Calculated properties

Task: estimate the r2SCAN+rVV10 result for monoclinic BaThI6 (Cc).
Answer: mean atomic volume 48 A^3/atom

Q: What does PET-OMat-S (machine-learned potential) give for orthorhombic ordered SrPtSb1.5As0.5 (Amm2)?
A: The mean atomic volume is 26 A^3/atom.

Q: What does r²SCAN give for ZrNbRe2 (P4/mmm)?
A: The mean atomic volume is 17 A^3/atom.

Q: What does r²SCAN give for orthorhombic ditantalum pentoxide (Pmmn) (+2% uniaxial strain along [001])?
A: The mean atomic volume is 14 A^3/atom.
Measurements on unstrained Ta2O5 (Pmmm) find a volume of 12.73 Å³/atom (diffraction).